According to HSE06, Ag2 H2 O7 P2 [Fddd, No. 70] has a calculated electronic band gap of 4.0 eV.
In the lab, HfS2 (P-3m1) shows a band gap of 1.96 eV (n-type). At the GW (G₀W₀@r²SCAN) level, CdI2-type hafnium disulphide (start: r²SCAN) shows a calculated electronic band gap of 2.1 eV.
According to GAM, NaHgSbSe4 [I-4] has a calculated electronic band gap of 1.2 eV.
When B1 Nb1 Ru1 (Pmma) is measured, the band gap is 0 eV (a metal, no gap). At the HSE06 level, B1 Nb1 Ru1 [P-62m, No. 189] shows a calculated electronic band gap of 0.0 eV.
At the HSE06 level, Ba1 Fe1 O3 [Pm-3m, No. 221] (-1.5% biaxial strain in the (001) plane) shows a calculated electronic band gap of 0.0 eV.
According to HSE06, As1 I1 Zn2 [I-42d, No. 122] has a calculated electronic band gap of 2.3 eV.
At the G0W0 with spin-orbit coupling level, ordered Mg0.5Cd0.5O [R-3m, No. 166] shows a calculated electronic band gap of 3.4 eV.
Measurements on SiO2 (quartz, P3121) find a band gap of 9.0 eV (approximate). At the HSE06 level, silicon dioxide [P6_522, No. 179] shows a calculated electronic band gap of 7.4 eV.
At the HSEsol level, As4 Cs20 F8 S15 Te1 [Cm, No. 8] shows a calculated electronic band gap of 2.7 eV.
According to LDA, the Al4 Cu2 Ti3 (001) surface [C2/m, No. 12] (6.8 Å film) has a calculated electronic band gap of 0.0 eV.
At the HSE03 level, Rh2Ni2Mg3In [Fmmm] (+3% biaxial strain in the (100) plane) shows a calculated electronic band gap of 0.0 eV.
According to mBEEF, Ir1 Zr1 [P4/mmm, No. 123] has a calculated electronic band gap of 0.0 eV.